Formula	Symmetry	Case	lab value	Functional	Remark	Highest Γ-point phonon frequency [1/cm]
ordered Hg0.5Mg0.5Se	Pmc2_1, #26	+3.6% biaxial strain in the (001) plane, other dimensions held	-	PET-OMAD-S+D3(BJ) (machine-learned potential)	without LO-TO splitting	258
Ba6Re2ON6	R-3, #148	-	-	r2SCAN	without LO-TO splitting	909
IF3	Cmc21	-	-	r2SCAN+D3(BJ)	doubtful; without LO-TO splitting	610
COTe	R3m, #160	-	-	rVV10	without LO-TO splitting	1877
Li2SiSe3	Cc	-	-	r2SCAN	without LO-TO splitting	480
ordered Ba0.5Sr0.25Ca0.25S	P2/m, #10	-	-	PET-OMAD-S (machine-learned potential)	without LO-TO splitting	250
β-V2O5	P2_1/m, #11	+1.2% biaxial strain in the (001) plane	unstrained V2O5 (P21/m): highest zone-centre phonon = 1017 cm⁻¹ (powder, Raman spectroscopy)	rVV10	without LO-TO splitting	1042
CsCuF5	Immm, #71	-	-	vdW-DF	without LO-TO splitting	566
ScHfWO6	P42nm	-	-	r2SCAN+U	without LO-TO splitting	828
SrCaMgPAs	Cmc2_1, #36	at 0.5 GPa	-	HSE06	without LO-TO splitting	341
CuPt-ordered GaAlAs2	R3m	-	-	HSEsol	without LO-TO splitting	372
NaGaSnO4	I-4, #82	-	-	PET-OMAD-S (machine-learned potential)	without LO-TO splitting	738
Ba2AgO4	I4/mmm, #139	-	-	PBEsol	without LO-TO splitting	553
ordered HgS0.4Se0.6	R3m, #160	-	-	Stillinger-Weber (force field)	without LO-TO splitting	339
TiGeO4	P-42_1m, #113	-	-	PBEsol	without LO-TO splitting	800
BaMgF4	Cmcm, #63	-	-	r2SCAN	has imaginary modes; without LO-TO splitting	560
LuIn2GaN4	P3m1	-	-	PBEsol	without LO-TO splitting	648
BaSrCu3O5	Amm2	-2% biaxial strain in the (001) plane	-	PBEsol	without LO-TO splitting	574
ordered Si0.5Sn0.5	F-43m, #216	-0.75% biaxial strain in the (111) plane	-	GFN1-xTB (tight binding)	without LO-TO splitting	364
ordered Ga0.75Al0.25P0.75Sb0.25	R3m, #160	-	-	GAM	without LO-TO splitting	382
SrHg3Ga	I4mm, #107	-	-	HSE06	without LO-TO splitting	166
NaTlHg2Sb2	P-3m1, #164	-	-	MACE-MPA-0+D3(BJ) (machine-learned potential)	without LO-TO splitting	159
ordered Hg0.5Zn0.5Se	P3m1, #156	-	-	r2SCAN	without LO-TO splitting	222
Zr6CuBi2	P-62m	-	-	r2SCAN	without LO-TO splitting	214
Ca(SCN)2	C2/c, #15	-	-	r2SCAN	without LO-TO splitting	2088
CdTe	-	-0.8% uniaxial strain along [110]	unstrained CdTe (F-43m): highest zone-centre phonon = 141 cm⁻¹ (Raman scattering)	MACE-MPA-0 (machine-learned potential)	without LO-TO splitting	125
SrPt4O8	R-3m, #166	on the lattice of SrNi4O8	-	PBEsol	without LO-TO splitting	605
willemite-II Si3N4	-	+1% biaxial strain in the (001) plane	unstrained Si3N4 (P63/m): highest zone-centre phonon = 1047 cm⁻¹ (Raman)	PBEsol	without LO-TO splitting	911
ordered Cd0.5Hg0.5S	C2, #5	+2.4% biaxial strain in the (010) plane	-	r2SCAN	without LO-TO splitting	326
TaRu3	P6_3/mmc, #194	-	-	r2SCAN	has imaginary modes; without LO-TO splitting	231
KLiSe	P-6m2	-	-	PBEsol	without LO-TO splitting	379
Ba7Ta3O15	P1, #1	-	-	r2SCAN	without LO-TO splitting	800